Computed values

CaZn₂P₂ (space group P3̄m1)
functional: PET-OMAD-S (machine-learned potential)
S_298.15: 149.85 J/(mol K)

RbK(IO₃)₂ (space group R3)
functional: r2SCAN+rVV10, harmonic
r2SCAN ratio of the top to the bottom of the first phonon gap (1 if gapless): 1.61
zero-point energy (r2SCAN): 53.6 meV per atom
harmonic vibrational entropy at 298 K from r2SCAN: 299 J/(mol K)

YB₂C₂ (space group Pbcn)
functional: PBEsol, quasi-harmonic to first order, at constant pressure, with the electrons' part, if any
constant-pressure heat capacity at 300 K calculated with PBEsol: 69.5 J/(mol K)

CoB2O3F2 (space group Cmc21)
functional: harmonic phonons (r2SCAN+U+rVV10, with PBEsol+U's Born charges)
ω_upper/ω_lower of the lowest-lying phonon gap (r2SCAN+U, 1 if none): 1.07
E_ZPE (r²SCAN+U): 104.7 meV per atom
r2SCAN+U vibrational entropy S_vib at 298 K: 101.6 J/(mol K)
r2SCAN+U harmonic constant-volume heat capacity at 298 K: 116.0 J/(mol K)

ordered InP₀.₅As₀.₅ (space group P4̄m2)
functional: PBEsol
lowest zone-center optical phonon frequency (negative if imaginary): 55.48 1/cm
direction-averaged CLTE at 300 K: 4.639 ×10⁻⁶ K⁻¹
Grüneisen parameter at 300 K: 0.591
CP(T = 300 K): 46.56 J/(mol K)
S_298.15: 71.50 J/(mol K)

ZrTa₂C₃ (space group Immm)
functional: PBEsol
lowest zone-center optical phonon frequency (negative if imaginary): 128.2 1/cm
direction-averaged CLTE at 300 K: 5.460 ×10⁻⁶ K⁻¹
Grüneisen parameter at 300 K: 1.871
CP(T = 300 K): 112.68 J/(mol K)
S_298.15: 117.78 J/(mol K)

NdGaSb2 (space group I-42d)
functional: PBEsol, quasi-harmonic to first order, at constant pressure, with the electrons' part, if any
constant-pressure heat capacity at 300 K calculated with PBEsol: 99.2 J/(mol K)

BaNiS₂ (space group P4/nmm)
functional: PBEsol+DMFT at 600 K with a fixed double counting
magnetic-ion PDOS normalized to the total DOS at the poorer DMFT gap edge (0 when the gap is absent or determined by a wide band): 0.0 %
electronic heat capacity coefficient by DMFT: 7.6 mJ/(mol K²)
expt.: Sommerfeld coefficient = 2.148 mJ/(mol K²) (below 8 K, by relaxation calorimetry, on single crystals)

BaIn₂O₄ (space group Fd3̄m)
functional: PBEsol, harmonic, at constant volume
constant-volume heat capacity at 298 K (PBEsol, harmonic approximation): 147.7 J/(mol K)

AcTaO4 (space group C2/c)
functional: PBEsol, quasi-harmonic to first order, at constant pressure
constant-pressure heat capacity at 300 K calculated with PBEsol: 120.0 J/(mol K)

magnesium metasilicate ilmenite (MgSiO3), 12 GPa
functional: PET-OMAD-S (machine-learned potential)
lowest zone-center optical phonon frequency (negative if imaginary): 305.1 1/cm
direction-averaged CLTE at 300 K: 4.863 ×10⁻⁶ K⁻¹
Grüneisen parameter at 300 K: 1.200
CP(T = 300 K): 76.60 J/(mol K)
S_298.15: 49.960 J/(mol K)
expt.: MgSiO3 (Pbca) at ambient pressure: Grüneisen parameter = 1.05 (single crystal, 295 K); MgSiO3 (R-3) at ambient pressure: linear thermal expansion coefficient = 8.13 10⁻⁶/K (298 to 876 K, X-ray cell volumes), standard entropy = 53.7 J/(mol K) (298.15 K, thermal relaxation calorimetry); MgSiO3 (ilmenite, R-3) at ambient pressure: heat capacity = 78 J/(mol K) (300 K)

Y₂Ag₂Au (space group I4/mmm)
functional: PBEsol, quasi-harmonic to first order, at constant pressure, with the electrons' part, if any
constant-pressure heat capacity at 300 K calculated with PBEsol: 127.0 J/(mol K)